DFT results

Calculations on TaCo2As3 [Pmn21] with r2SCAN+rVV10 yield a crystallographic density Dx of 9.99 g/cc, a decomposition energy (negative if stable) of 35 meV/atom, an E_coh of 4.94 eV per atom and a DOS(EF) of 0.30 per eV per atom.

Calculations on amorphous Ge8Sb2Te11 with r2SCAN+rVV10 (remark: a learned potential made the glass) yield a mass density ρm of 5.60 g/cc.

With r²SCAN, we obtain for a random alloy of La3Ir0.5Ta0.5O7 [Cmcm] a crystallographic density Dx of 7.29 g/cc and a relative excess volume V^E/V_Vegard of 0.4 %.

Calculations on CeAuIn [P-62m] with r²SCAN yield a crystallographic density Dx of 10.10 g/cc, a decomposition energy (negative if stable) of -61 meV/atom, an E_coh of 4.07 eV per atom and a DOS(EF) of 0.49 per eV per atom.

With r²SCAN, we obtain for Y4CPb2 [I4/mmm] a crystallographic density Dx of 6.986 g/cc, a mean nearest-neighbour distance of 2.672 Å, a unit-cell edge length a of 4.813 Å, a c-axis lattice parameter of 16.05 Å and an avg. NN distance at the Pb site (9 neighbors) of 3.346 Å.

With r²SCAN, we obtain for Fe6Ga2Al [C2/m] a crystallographic density Dx of 7.39 g/cc, a decomposition energy (negative if stable) of 35 meV/atom, an E_coh of 4.26 eV per atom and a DOS(EF) of 0.32 per eV per atom.

Calculations on BiMg32Nb15O72 [P3] with r²SCAN yield a crystallographic density Dx of 4.52 g/cc, a decomposition energy (negative if stable) of 1 meV/atom and an E_coh of 5.92 eV per atom.

Calculations on NaUF6 [R-3] with GGA-PBEsol yield a crystallographic density Dx of 5.229 g/cc, a mean nearest-neighbour distance of 2.149 Å, a unit-cell edge length a of 7.300 Å, a c-axis lattice parameter of 7.741 Å and an avg. NN distance at the Na site (12 neighbors) of 2.874 Å. Experimentally, NaUF6 (R-3) has a = 5.41, c = 15.746 Å (single crystal, 100 K, single-crystal X-ray diffraction).

Calculations on antiperovskite Co3PdN with r²SCAN yield a crystallographic density Dx of 9.06 g/cc, a decomposition energy (negative if stable) of -8 meV/atom, an E_coh of 4.63 eV per atom and a DOS(EF) of 0.77 per eV per atom.

Calculations on Ca2MnVO4 [P2/m] with r2SCAN+U yield a crystallographic density Dx of 4.35 g/cc.

With r²SCAN, we obtain for CoNbO4 [P2/c] a crystallographic density Dx of 5.99 g/cc, a decomposition energy (negative if stable) of 54 meV/atom and an E_coh of 5.94 eV per atom.

With r2SCAN+rVV10, we obtain for amorphous Al61B33Si6 oxynitride with 39% N (remark: a learned potential made the glass) a dens. of 2.767 g/cc, a modulus of elasticity in tension of 146.811 GPa, an average number of nearest neighbors per cation of 3.882, an average bond length d_avg of 1.725 Å and a formation energy per atom (E_form) of -2.219 eV per atom.

Calculations on LiSiBO4 [I-4] with r2SCAN+rVV10 yield a crystallographic density Dx of 2.80 g/cc, a decomposition energy (negative if stable) of -11 meV/atom and an E_coh of 6.26 eV per atom.

Calculations on Sn2GeRuS4 [Cmc21] with r²SCAN yield a crystallographic density Dx of 4.72 g/cc, a decomposition energy (negative if stable) of 38 meV/atom and an E_coh of 4.04 eV per atom.

Calculations on Be3TeSe2 [Imm2] with r2SCAN+rVV10 yield a crystallographic density Dx of 4.61 g/cc, a decomposition energy (negative if stable) of 29 meV/atom and an E_coh of 4.01 eV per atom.

Calculations on ordered Zr0.75Ti0.25Mn2 [P3m1] with r²SCAN yield a crystallographic density Dx of 6.56 g/cc, an E_coh of 4.12 eV per atom and a DOS(EF) of 0.52 per eV per atom.